[HSE06] Zn2SiTe4 (I-4): magnetic moment = 0.0 μB/atom
[r2SCAN] KBiS2 (P-3m1), (11-20) surface, 8.1 Å film: calculated smallest direct gap = 2.269 eV [measured: bulk KBiS2 (alloy, Fm-3m): band gap = 1.23 eV (diffuse reflectance)]
[r2SCAN+SOC] ZnCuAgGeTe4 (I-4), mobile holes (h⁺) (remark: The undoped crystal's own electrons and holes change the coefficient by 10 μV/K or more up to 10²⁰ per cm³ at 300 K, up to 10²⁰ at 600 K and up to 10²⁰ at 900 K, and the second set's often at heavier doping and lower temperature too. Those values, of which some even have their sign reversed, hang on the overlap, and on giving electrons and holes the same relaxation time. r2SCAN can close a real gap. HSE06 gives these bands a gap of 0.19 eV): Seebeck coefficient at 900 K (doping 1e+18 per cm³) = -8 μV/K, Seebeck coefficient at 900 K (doping 1e+19 per cm³) = -4 μV/K, Seebeck coefficient at 900 K (doping 1e+20 per cm³) = 29 μV/K, Seebeck coefficient at 900 K (doping 1e+21 per cm³) = 96 μV/K
[r2SCAN+U] Sr6YFeB6O18 (R-3): elastic constant (C15) = 7.6 GPa
[r2SCAN] AgY2TlS4 (Cmcm): formation energy = -1.6 eV/atom
[rev-vdW-DF2] ScCaTeSe (R3m), on the lattice of CaYTeSe: density of states within about 0.2 eV of the Fermi level = 0.625 states/eV per atom, mean Fermi velocity = 3.574 10⁵ m/s
[r2SCAN+U] Ba3Fe2NpO9 (P-3m1): electron effective mass = 34.00 m_e
[r2SCAN] AuPdLa (Cmcm): wavelength (dip in reflectance) = 440 nm, reflectance (dip in reflectance) = 37 %
[SCAN+rVV10] Ca4Sr3(101) (I4/mmm), 9.0 Å film (remark: doubtful: it includes the strain energy of another functional's geometry): surface energy = 0.5 J/m2
[SOGGA] In2Al2NP3 (Cm): volume = 20 Å³/atom
[r2SCAN+SOC] VCaSbO6 (P-31c), negative charge carriers (e⁻): highest power factor over relaxation time (300 K) = 8.7 ×10¹⁰ W/(m K² s), highest power factor over relaxation time (600 K) = 16 ×10¹⁰ W/(m K² s), highest power factor over relaxation time (900 K) = 21 ×10¹⁰ W/(m K² s)
[HSE06] ordered CaMg0.5Zn0.5AsCl (P3m1): volume = 26 Å³/atom